r2SCAN+rVV10 run on C16H15F3N2S (P-1) finished: formation energy = -0.24 eV/atom
r2SCAN shifted to the HSE06 gap run on AgAsO₄ (C2/c) finished: refractive index at long wavelengths = 2.14, electronic permittivity = 4.57, refractive index at 589 nm = 2.31, birefringence at long wavelengths = 0.347, birefringence at 589 nm = 0.408, Abbe number = 7.5
HSE06 run on Ta₂WMoC₄ (P3m1) finished: theoretical band gap = 0.00 eV
r2SCAN run on TiRu₄In (F4̄3m) finished: theoretical band gap = 0.00 eV
r2SCAN run on AgAuAl (Cmcm) finished: field gradient Vzz (Ag) = 3.51 ×10²¹ V/m², field gradient's asymmetry (Ag) = 0.37, field gradient Vzz (Al) = -0.45 ×10²¹ V/m², field gradient's asymmetry (Al) = 0.90, quadrupole coupling size (Al) = 1.60 MHz, highest NQR line (Al) = 0.430 MHz
r2SCAN run on LaSb₂O₆ (P3̄1m) finished: interband ε2 (3 eV) = 1.8, interband ε2 (5 eV) = 1.6
HSE06+SOC run on AgBiF₄ (P4/mmm), conduction electrons finished: highest power factor over relaxation time (300 K) = 3.3 ×10¹⁰ W/(m K² s), highest power factor over relaxation time (600 K) = 9.0 ×10¹⁰ W/(m K² s), highest power factor over relaxation time (900 K) = 16 ×10¹⁰ W/(m K² s)
r2SCAN run on SrAlSi₅O₂N₇ (P1) finished: bulk modulus = 152 GPa
PET-OMATPES (a learned potential that was trained on r2SCAN), at its own relaxed structure and not DFT's run on AuI (P4₂/ncm) finished: formation energy = -0.09 eV/atom [observed: formation enthalpy 0 eV/atom (powder, 298.15 K, evaluated thermochemical table)]
r2SCAN run on Bi3AuO6 (P2/m) finished: shear modulus = 30.9 GPa, Young's modulus = 83.2 GPa, Poisson ratio = 0.34, density = 9.87 g/cm³, hydrostatic bulk modulus = 81.3 GPa, universal anisotropy index = 2.0
r2SCAN with HSE06 band edges run on tetragonal TbPO₄, terbium-site manganese finished: unpaired electrons outside 4f shells (charge +1) = 3, unpaired electrons outside 4f shells (charge 0) = 4, unpaired electrons outside 4f shells (charge -1) = 5, unpaired electrons outside 4f shells (charge -4) = 4
r2SCAN run on La₃Ga₄Al₄ (Immm) finished: mean Bader charge (La) = 1.38 e, mean Bader charge (Ga) = -1.78 e, mean Bader charge (Al) = 0.74 e
r2SCAN-L run on CoRu (R3̄m), at 9 gigapascals finished: density of states within about 0.2 eV of the Fermi level = 1.374 states/eV per atom, mean Fermi velocity = 4.025 10⁵ m/s
r2SCAN+rVV10 run on BaBi₅ (Immm) finished: bulk modulus = 38 GPa
r2SCAN+SOC run on C10H24BrN2NaO5 (C2), electrons (remark: The electrons are so heavy that they may hop rather than move in bands, which the calculation assumes) finished: Seebeck coefficient at 300 K (doping 1e+18 per cm³) = -736 μV/K, Seebeck coefficient at 300 K (doping 1e+19 per cm³) = -538 μV/K, Seebeck coefficient at 300 K (doping 1e+20 per cm³) = -339 μV/K, Seebeck coefficient at 300 K (doping 1e+21 per cm³) = -137 μV/K
r2SCAN+rVV10 run on Cs4USe5 (I4), at 300 K finished: median free path (heat carriers) = 9.5 nm, median speed (heat carriers) = 1.0 km/s, median lifetime (heat carriers) = 7.9 ps